- calcite-type SrCO₃: HSE06 calculated band-gap energy 6.56 eV
- CsTmCdTe₃ (Cmcm): r²SCAN+rVV10 (remark: 4f levels left out) calculated band-gap energy 1.84 eV [experiment: band gap = 2.01 eV (orthorhombic)]
- TmHIBr (R3m): HSE06 (remark: 4f levels left out) calculated band-gap energy 4.09 eV
- CsYCdSe₃ (Cmcm): HSE06 calculated band-gap energy 3.14 eV [experiment: optical gap = 2.54 eV (for light along the 11.1 Å axis, at an unstated temperature, by optical absorption, on a single crystal)]